- Rh5CoAl6 in Cmmm: DFT-PBEsol elastic Debye temperature θD 524.7 K
- InCd₂CuS₄ in #121: HISS elastic Debye temperature θD 260.8 K
- ZrN in #194: DFT-r2SCAN elastic Debye temperature θD 662.5 K [experimental value: ZrN (Fm-3m): Debye temperature 515 K (calorimetric, heat capacity)]
- Ba₂GeO₂S₂ in #11: DFT-PBEsol elastic Debye temperature θD 253.3 K
- PbCsCl₂Br in #127: DFT-PBEsol elastic Debye temperature θD 143.4 K
- AlGa₂B₂N₅ in #160: DFT-PBEsol elastic Debye temperature θD 764.6 K
- ordered Sn₀.₅Ge₀.₃Si₀.₂ in #8: PET-MAD-S 1.6 (machine-learned potential) elastic Debye temperature θD 253.9 K
- PtNi₈La₂Si in #71: DFT-PBEsol elastic Debye temperature θD 358.6 K
- Rb₂GeSe₂O₈ in #166: DFT-PBEsol elastic Debye temperature θD 296.8 K
- Pd₂AuAgSr₂Si₄ in #21: DFT-PBEsol elastic Debye temperature θD 326.6 K
- ZnCd₃Se₃Te in #25: DFT-r2SCAN elastic Debye temperature θD 194.7 K
- SnPd₂Ti in #139: DFT-r2SCAN elastic Debye temperature θD 226.3 K [experimental value: Debye temperature 237 K (polycrystal, calorimetric, low-temperature specific heat)]
- HgCu₂Cl₃I in #1: DFT-PBEsol elastic Debye temperature θD 137.3 K
- KSbS2 in P-3m1: BEEF-vdW elastic Debye temperature θD 279.4 K
- MgZr2Sn in I4/mmm: DFT-HSE06 elastic Debye temperature θD 354.5 K
- Ba4MgTe5 in I4/mmm: DFT-PBEsol elastic Debye temperature θD 180.8 K